When Tb deposited on 6H-SiC(0001) is calculated with r²SCAN with HSE06 band edges (remark: this method failed its lab check; 4f levels left out), the n-type SBH is 0.83 eV and the p-type SBH is 2.08 eV. When Tb on SiC (3C) is measured, the Schottky barrier for electrons is 0.35 eV (n-type, as-deposited contact). When W on Zr's site in ZrO2 (space group Pca21) is calculated with hybrid DFT (HSE06) (remark: further charges may be stable), the trap level Et − Ev (+/2+) is 2.95 eV, the trap depth Ec − Et (+/2+) is 2.55 eV, the trap level Et − Ev (0/+) is 3.33 eV, the trap depth Ec − Et (0/+) is 2.17 eV, the trap level Et − Ev (-/0) is 4.59 eV and the trap depth Ec − Et (-/0) is 0.92 eV. We ran DFT (r2SCAN) on TmPt2Sn (space group P6_3/mmc, #194) and found that its volume-normalized absorption cross section of a small nanosphere in water (400–700 nm) is 22 μm²/μm³ and its volume-normalized absorption cross section of a small nanosphere in water (700–1350 nm) is 5.6 μm²/μm³. When NbSiSe (space group P4/nmm) is calculated with r²SCAN+rVV10, the atomic volume is 18.5 Å3/atom. When zinc-blende ZnS (space group F-43m) is calculated with DFT (r2SCAN), the atomic volume is 19.6 Å3/atom. When ZnS (F-43m) is measured, the volume is 20.51 Å³/atom (diffraction). When MgNiAl (space group Pnma, #62) is calculated with DFT (r2SCAN), the R at λ = 450 nm is 54 %, the R at λ = 550 nm is 62 %, the R at λ = 633 nm is 65 % and the R at λ = 650 nm is 65 %. When AcCH (space group C2/m, #12) is calculated with hybrid DFT (HSE06), the calculated bandgap is 0.00 eV. We ran r²SCANh on huanzalaite (magnesium tungstate) (remark: the highest of several in any direction) and found that its longitudinal-optical (LO) phonon frequency at the Brillouin zone center is 942 cm^-1. When interstitial H in skippenite (Bi2TeSe2) (space group R-3m) (in the growth that favours it most) is calculated with r²SCAN+rVV10 with HSE06 band edges, the formation energy (charge +1, Fermi level at VBM) is 0.55 eV and the formation energy (charge -1, Fermi level at VBM) is 2.45 eV. We ran DFT-PBEsol on YScN2 (space group C2/m, #12) (-4.5% uniaxial strain along [010]) and found that its E_strained − E_unstrained is 28.94 meV atom⁻¹ and its uniaxial stress (+ tensile, − compressive) is -16.36 GPa. We ran hybrid DFT (HSE06) on BaScAsH2 (space group Cmcm, #63) and found that its calculated bandgap is 0.47 eV. We ran DFT (r2SCAN) on WRe2Os2C (space group P-6m2, #187) and found that its density ρ is 20.03 g/cm^3, its energy above the lowest-energy combination of other phases is 131 meV atom⁻¹, its cohesive energy is 7.82 eV atom⁻¹ and its density of states at the Fermi energy is 0.53 per eV per atom.